DFT results

Formula  Case  Method  Density of states N(E) averaged over approximately E_F ± 0.2 eV [states/eV per atom]  Average v_F [10⁵ m/s]  ħω_p (directional average) [eV]  Direction-averaged resistivity scaling figure of merit (ρ_0λ) [10⁻¹⁶ Ω m²]  E(ε) − E(0) [meV/atom]  σ_shear [GPa]  measured
B1 TaC  applied [001]–[110] shear of +0.75%  GGA-PBEsol  0.310  9.550  8.312  6.929  0.379  1.483  unstrained TaC (Fm-3m): plasma energy = 7.9 eV (fit to optical phase data)